Calculated properties

Rb3Na3Gd2Br12 (rubidium sodium gadolinium bromide) (space group No. 1)
functional: r²SCAN+rVV10
calculated band gap: 3.57 eV

wurtzite ZnTe, start: r²SCAN
functional: GW (G₀W₀@r²SCAN)
calculated band gap: 2.63 eV
lab value: ZnTe (P63mc): band gap 2.3 eV (nanostructure, micro-photoluminescence of single nanowires at room temperature)

LiF (space group Fm-3m), at 20 GPa
functional: GGA-PBEsol
calculated band gap: 10.93 eV
lab value: LiF (Fm-3m) at ambient pressure: band gap 13.7 eV (single crystal, direct)

HfGe2N4 (space group No. 160)
functional: PBE0@PBE
calculated band gap: 2.83 eV